First-principles data

According to PBE, tetragonal SnFe7N2 (P4/mmm) has a max. atomic moment of 2.93 μ_B, a net magnetization of 0.00 T, a magnitude of the spin polarization at the Fermi level of 0.0 % and a lowest energy among non-FM spin configurations, referenced to FM of -7 meV per magnetic atom.
According to r2SCAN, NiMn2Cr2O8 (C2/m) (remark: the magnetic order is undecided) has a max. atomic moment of 2.67 μ_B, a net magnetization of 0.92 T and a lowest energy among non-FM spin configurations, referenced to FM of -42 meV per magnetic atom.
At the r²SCAN+rVV10 level, rhombohedral Rh3GdTe6 (R-3) shows a max. atomic moment of 7.02 μ_B.
According to r2SCAN, tetragonal Co3SrO4 (I-42m) has a max. atomic moment of 2.40 μ_B.
According to r²SCAN+rVV10, hexagonal MgBa3N (P63/mmc) has a max. atomic moment of 0.03 μ_B, a net magnetization of 0.02 T, a magnitude of the spin polarization at the Fermi level of 23 % and a lowest energy among non-FM spin configurations, referenced to FM of 32.1 meV per magnetic atom.
At the r2SCAN level, monoclinic Fe2Sr2LiN3 (C2/c) shows a max. atomic moment of 2.44 μ_B, a net magnetization of 0.00 T and a lowest energy among non-FM spin configurations, referenced to FM of -423 meV per magnetic atom.
At the r2SCAN level, Na3FeO2 (Ibam) shows a max. atomic moment of 2.55 μ_B, a net magnetization of 0.00 T and a lowest energy among non-FM spin configurations, referenced to FM of -58 meV per magnetic atom.
According to r2SCAN, hexagonal Laves phase Co2Mg has a max. atomic moment of 1.87 μ_B, a net magnetization of 0.94 T, a magnitude of the spin polarization at the Fermi level of 61 % and a lowest energy among non-FM spin configurations, referenced to FM of 67 meV per magnetic atom.
At the r2SCAN level, tetragonal MnTi2Si2 (P4/mbm) shows a max. atomic moment of 3.13 μ_B, a net magnetization of 0.34 T, a magnitude of the spin polarization at the Fermi level of 12 % and a lowest energy among non-FM spin configurations, referenced to FM of 83 meV per magnetic atom.
At the r2SCAN level, rhombohedral Gd4Ba11O17 (R-3m) shows a max. atomic moment of 6.86 μ_B, a net magnetization of 0.00 T and a lowest energy among non-FM spin configurations, referenced to FM of -3 meV per magnetic atom.
At the r²SCAN+rVV10 level, monoclinic Re2OBr4Cl2 (C2/m) shows a max. atomic moment of 0.38 μ_B, a net magnetization of 0.00 T and a lowest energy among non-FM spin configurations, referenced to FM of -36.5 meV per magnetic atom.
According to r2SCAN, Mn3PtH (P-4m2) has a max. atomic moment of 3.42 μ_B, a net magnetization of 0.00 T, a magnitude of the spin polarization at the Fermi level of 0.0 % and a lowest energy among non-FM spin configurations, referenced to FM of -250 meV per magnetic atom.
At the r2SCAN level, tetragonal Al4InFeHf (P4/mmm) shows a max. atomic moment of 1.23 μ_B, a net magnetization of 0.00 T, a magnitude of the spin polarization at the Fermi level of 0.0 % and a lowest energy among non-FM spin configurations, referenced to FM of -27 meV per magnetic atom.
According to r²SCAN+rVV10, orthorhombic MnCsO2 (Cmcm) has a max. atomic moment of 3.05 μ_B, a net magnetization of 0.00 T and a lowest energy among non-FM spin configurations, referenced to FM of -67 meV per magnetic atom.
According to r²SCAN+U, 2H-CuFeO2 (P63/mmc) has a max. atomic moment of 4.00 μ_B and a net magnetization of 0.00 T. As measured, CuFeO2 (delafosite, R-3m) has an ordered moment of 4.4 μB (for Fe). As measured, CuFeO2 (delafossite, rhombohedral, R-3m) has a saturation moment per atom of 1.25 μB (powder, in a saturating field, 8 K, pulsed-field magnetization).
According to r²SCAN+U, tetragonal VFe2O5 (P4122) has a max. atomic moment of 3.96 μ_B, a net magnetization of 0.00 T and a lowest energy among non-FM spin configurations, referenced to FM of -70 meV per magnetic atom.
According to PBE, tetragonal plutonium monoboride (I4/mmm) has a max. atomic moment of 4.21 μ_B, a net magnetization of 0.00 T, a magnitude of the spin polarization at the Fermi level of 0.0 % and a lowest energy among non-FM spin configurations, referenced to FM of -135 meV per magnetic atom.
According to PBE, tetragonal Pt3MnSi (P4/nmm) has a max. atomic moment of 3.68 μ_B, a net magnetization of 0.00 T, a magnitude of the spin polarization at the Fermi level of 0.0 % and a lowest energy among non-FM spin configurations, referenced to FM of -233 meV per magnetic atom.
At the PBE level, tetragonal V4La5N10 (I4/mmm) shows a max. atomic moment of 0.54 μ_B, a net magnetization of 0.00 T, a magnitude of the spin polarization at the Fermi level of 0.0 % and a lowest energy among non-FM spin configurations, referenced to FM of -4 meV per magnetic atom.
According to r2SCAN, V2ReO6 (P42/mnm) has a max. atomic moment of 1.28 μ_B, a net magnetization of 0.63 T, a magnitude of the spin polarization at the Fermi level of 100 % and a lowest energy among non-FM spin configurations, referenced to FM of 35 meV per magnetic atom.
At the r2SCAN level, Li4NiRh3O8 (R-3m) (remark: the magnetic order is undecided) shows a max. atomic moment of 1.62 μ_B, a net magnetization of 0.00 T, a magnitude of the spin polarization at the Fermi level of 0.0 % and a lowest energy among non-FM spin configurations, referenced to FM of -3 meV per magnetic atom.
At the r²SCAN+U level, orthorhombic MnBaCl5 (Pmmm) shows a max. atomic moment of 3.75 μ_B, a net magnetization of 0.00 T and a lowest energy among non-FM spin configurations, referenced to FM of -65 meV per magnetic atom.
According to r²SCAN+rVV10, CsTi2Bi2O (P4/mmm) (remark: the magnetic order is undecided) has a max. atomic moment of 0.29 μ_B, a net magnetization of 0.00 T, a magnitude of the spin polarization at the Fermi level of 0.0 % and a lowest energy among non-FM spin configurations, referenced to FM of -1 meV per magnetic atom.
At the r2SCAN level, MnTcF6 (P2/c) shows a max. atomic moment of 4.01 μ_B, a net magnetization of 0.00 T and a lowest energy among non-FM spin configurations, referenced to FM of -66 meV per magnetic atom.